Calculated properties

## C7H6N6O6 (space group P-1, No. 2)
r2SCAN+rVV10 results
calculated least direct gap: 1.96 eV

## Ca2BeN2 (space group I4/mmm)
r²SCAN results
shear modulus: 44 GPa
Young's modulus: 113 GPa

## Cd2 Cu1 O8 P2 (space group P-1, No. 2)
HSE06 results
lattice constant a: 4.840 Å
lattice constant b: 5.632 Å
lattice constant c: 6.797 Å
density: 4.758 g/cm³
mean distance to the nearest neighbour: 1.675 Å
shortest distance between two atoms: 1.522 Å
measured: a = 4.798, b = 5.58, c = 6.722 Å (single crystal, 295 K, single-crystal diffraction, on the paper's own axes)

## Nb1 O5 V1 (space group P4/nmm, No. 129)
SevenNet-0+D3(BJ) (machine-learned potential) results
remark: doubtful: it relaxed to a cell whose proportions differ from the given one's by over 8%
lowest optical phonon at the zone centre (negative if imaginary): -48.31 cm⁻¹

## urea (CH4N2O), under 6 GPa
CHGNet 0.3.0+D3(BJ) (machine-learned potential) results
lowest optical phonon at the zone centre (negative if imaginary): -96.35 cm⁻¹

## P (space group P-3m1, No. 164)
r2SCAN+rVV10 results
bulk over shear modulus: 1.15
longitudinal sound speed: 5.53 km/s
transverse sound speed: 3.51 km/s
mean sound speed: 3.86 km/s
Debye temperature: 413 K
minimum lattice thermal conductivity: 0.90 W/(m K)
measured: P (red): Debye temperature = 325 K (0 K)

## Ge3 Ru1 Sc3 (space group C2/m, No. 12)
r²SCAN results
interband ε2 (0.5 eV): 56
interband ε2 (0.75 eV): 37
interband ε2 (1 eV): 30
interband ε2 (1.25 eV): 21
interband ε2 (1.5 eV): 15
interband ε2 (2 eV): 14

## α-WSnO4, +1.5% equibiaxial strain in (100)
PBEsol results
energy relative to the unstrained cell: 3.282 meV/atom
mean in-plane stress, positive in tension: 2.492 GPa